Calculated properties

r2SCAN+rVV10 run on La₃AsBr₃ (Pm3̄m) finished: V/N = 31.9 Å^3/atom
r2SCAN+rVV10 run on CdV2O5Cl2 (P21/m) finished: V/N = 16.8 Å^3/atom
DFT (r2SCAN) run on AlBN2 (P-4m2) finished: V/N = 8.1 Å^3/atom
DFT (PBE) run on AlCuNi (I4mm) finished: V/N = 12.2 Å^3/atom
DFT (r2SCAN) run on Ga₃V₂Nb₃H (P6₃/mcm) finished: V/N = 14.1 Å^3/atom
r2SCAN+rVV10 run on irarsite (IrAsS) (P2₁3) finished: V/N = 16.2 Å^3/atom
Stillinger-Weber (force field) run on ZnCdSeTe (P3m1) finished: V/N = 27.8 Å^3/atom
DFT (PBEsol) run on rhombohedral Sb, pressure: 0.5 GPa finished: V/N = 29.5 Å^3/atom; vs experiment: Sb (R-3m) at ambient pressure: volume = 30.21 Å³/atom (299 K, diffraction)
DFT (r2SCAN) run on GaBeNi₂Ge (P3m1) finished: V/N = 12.3 Å^3/atom
PBE+D3(BJ) run on NbSTe (R3m) finished: V/N = 21.7 Å^3/atom
DFT (PBEsol) run on cristobalite-type BAsO₄, +1% equibiaxial strain in (001) finished: V/N = 11.7 Å^3/atom; vs experiment: unstrained BAsO4 (I-4): volume = 11.26 Å³/atom (diffraction)
r2SCAN+rVV10 run on CaLiSb (Pnma) finished: V/N = 24.2 Å^3/atom